formula	space group	case	functional	remark	result	measured
SrLaRh2N2	#115	-	r2SCAN meta-GGA	-	B0 119 GPa	-
C14H16AlNS2	#2	-	r2SCAN+rVV10	-	theoretical Eg (direct) 2.71 eV	-
Sr3Pd2P4	#12	-	r2SCAN meta-GGA	-	plasma frequency ωp 3.2 eV; ⟨v_F²⟩^(1/2) 0.49 ×10⁶ m/s; spin-summed Fermi-level DOS 0.36 per eV per atom; Eliashberg coupling constant λ 0.68; electron-phonon coupling parameter for transport 0.89; phonon energy at 50% of the integrated transport EPC strength λtr 15 meV	-
HoNi4Au	#216	-	r2SCAN meta-GGA	-	average QTAIM charge of Ho 1.59 e; average QTAIM charge of Ni -0.22 e; average QTAIM charge of Au -0.70 e	-
CoPt2Cu3	#47	-	SevenNet-l3i5 (machine-learned potential)	-	G_VRH 66.73 GPa; isotropic Young's modulus in the Voigt–Reuss–Hill (VRH) scheme 179.2 GPa; ν_VRH 0.343; vL (polycrystal) 4.530 km s⁻¹; polycrystalline transverse sound velocity 2.215 km s⁻¹; Debye characteristic temperature from elastic data 314.9 K	-
MnZnSi	#129	-	DFT (PBEsol)	not the ground state	magnetization M 0.55 μB per atom	-
Ca(BF4)2	#12	-	r2SCAN meta-GGA	-	theoretical electronic band gap 8.85 eV	-
Cu3ScTe4	#215	-	r2SCAN+rVV10	-	reflectivity at 450 nm 33 %; reflectivity at 550 nm 20 %; reflectivity at 633 nm 13 %; reflectivity at 650 nm 12 %	-
C14 HfMn2	P63/mmc	-	PBE+D3	-	lattice parameter a 4.858 angstrom; unit cell dimension c 8.078 angstrom	a = 4.995, c = 8.213 Å (diffraction)
Ag2ZnAl2	C2/c	-	r2SCAN meta-GGA	-	Re(ε) at 633 nm -12; ε″(633 nm) 39	-
BaYAgSe3	Cmcm	Zr on Y's site, in the growth that favours it most	r2SCAN+rVV10 with HSE06 band edges	further charges may be stable	defect formation energy of the +1 charge state for EF at the valence band edge -0.31 eV; defect formation energy of the 0 charge state for EF at the valence band edge 1.11 eV; defect formation energy of the -1 charge state for EF at the valence band edge 3.48 eV	-
amorphous B–C–N (26 at.% B, 48 at.% C and 26 at.% N, 3.254 g/cc)	-	-	r2SCAN+rVV10	a learned potential made the glass; the glass is under strong stress	average BEC of B 1.85 e; average BEC of C 0.04 e; average BEC of N -1.99 e	-
Na2LiInBr2Cl4	P1	+1.6% uniaxial strain along [100]	HSE06+BSE	-	lowest direct exciton binding energy 1.482 eV; spectral position of the lowest-energy bright exciton 3.434 eV; refractive index at 589 nm including excitonic effects 1.896	-
TaS3	#12	(20-1) facet, terminated by S over S and Ta	r2SCAN+rVV10	-	work function Φ 4.53 eV	-
YAlSe3	Pnma	wavelength: 193, thickness: 2000, diameter: 80, bias: 5, gap: HSE06, bands: semilocal	AMSET (on r2SCAN's bands)	-	μe in the photodiode 43.1 cm2/V·s; μp in the photodiode 26.8 cm2/V·s	-
black phosphorus (P)	-	-	r2SCAN+rVV10, with independent particles	-	film extinction coefficient at 365 nm 1.21; real part of the film's complex refractive index at 365 nm 4.09	-
CV2	P-3m1	-2.4% uniaxial strain along [11-20]	PET-MAD-S 1.6 (machine-learned potential)	-	lowest zone-center optical phonon frequency (negative if imaginary) 232.0 cm⁻¹	-
KInS2	#33	under biaxial strain of +2% in the (100) plane	revPBE0	-	theoretical smallest direct gap 3.781 eV	-
Sc2GaAlN4	#123	-	DFT (PBEsol)	-	mean atomic volume 10.2 Å3/atom	-
LaCoAs	#109	-	r2SCAN meta-GGA	without LO-TO splitting	top zone-centre optical mode 249 cm⁻¹	-
Sr2SiS4	#70	-	r2SCAN+rVV10	-	mean atomic volume 26.6 Å3/atom	-
FeOTe	#51	-	r2SCAN+rVV10	-	B0 101 GPa	-
InAlSe3	#36	-	r2SCAN+rVV10	-	hole effective mass along the b axis 0.63 m_e; a-axis hole mass mh,a 1.2 m_e; effective mass of holes in the c direction 2.7 m_e	-
Sc2MnFe5B2	#127	-	r2SCAN meta-GGA	-	magnetic moment at the Sc site -0.38 Bohr magnetons; magnetic moment at the Mn site 3.21 Bohr magnetons; magnetic moment at the B site -0.17 Bohr magnetons	-